Computed values

compound, space group, case, method, result, expt.
tetragonal VTiC₂, "P4/mmm, No. 123", -, LDA, electronic DOS in a window of about ±0.2 eV centered on the Fermi energy 0.397 states/eV per atom; average Fermi velocity 4.529 10⁵ m/s, -
cubic PdTlCsF₆, "F4̄3m, No. 216", -, HSE06, calculated VBM–CBM gap 2.40 eV, -
Mg2SbI, P-3m1, -, r²SCAN+rVV10, splitting between the top two valence bands at the VBM 0.00 eV; smallest vertical gap to the next band up among states near the conduction band edge 0.20 eV; smallest energy separation to the next band among states near the valence band maximum 0.00 eV; limited DOS effective mass of electrons 1.19 m₀, -
NaPbBi2, P4/mmm, -, r²SCAN+rVV10, ΔHf -0.17 eV atom⁻¹, -
orthorhombic CrKCl₃, "Pnma, No. 62", -, r2SCAN, mass per unit volume 2.70 g/cc; cohesive energy Ec 3.41 eV atom⁻¹; electronic density of states at the Fermi level N(EF) 0.094 per eV per atom, -
tetragonal ThBiTe, "P4/nmm, No. 129", -, linear response in PBEsol, λ 0.26, -
BiF3, Pnma, -, HSE06, calculated Eg (direct) 6.73 eV, -
trigonal MoTiN₂ (101̄0) surface, "P3̄m1, No. 164", t_film = 7.3 Å, rVV10, work function 4.47 eV, -
Pb2LaF7, Imm2, -, HSE06, atomic volume 15.5 Å³/atom, -
damiaoite (In₂Pt), -, -, PBE, atomic volume 22.5 Å³/atom, volume = 21.48 Å³/atom (diffraction)
tetragonal Al₂RuCo, "P4/mmm, No. 123", -, PET-OMAD-S (machine-learned potential), atomic volume 12.3 Å³/atom, -
hexagonal NbZr₂P₃, "P6₃/mmc, No. 194", "wavelength: 633, thickness: 10", PBEsol, "b* 4; CIE 1976 a,b chroma 4; solar-weighted absorptance of a planar surface 40 %; visible light transmission (VLT) at 10 nm film thickness 29 %; hyperbolic bandwidth 0.00 eV; reflectivity difference ΔR between polarisations at λ = 633 nm 15 points", -
tetragonal Os₂YSi₂, "I4/mmm, No. 139", -, r2SCAN, atomic volume 16.7 Å³/atom, -
Rb2PtC2, P-3m1, -, PBEsol, atomic volume 25.7 Å³/atom, volume = 26.08 Å³/atom (diffraction)
hexagonal lanthanum monoiodide, "P6₃/mmc, No. 194", -, r2SCAN, mass per unit volume 6.58 g/cc; energy above the convex hull of competing phases -7 meV/atom; cohesive energy Ec 3.85 eV atom⁻¹; electronic density of states at the Fermi level N(EF) 0.45 per eV per atom, -
trigonal ordered In₀.₅Ga₀.₅N, "P3m1, No. 156", -, HSE06, magnetic moment per atom 0.00 μ_B/atom, -